Crystal	measured	Method	Cell volume per atom [Å³ per atom]
α-Sn2Pd	volume 21.37 Å³/atom (diffraction)	PBE0	21.7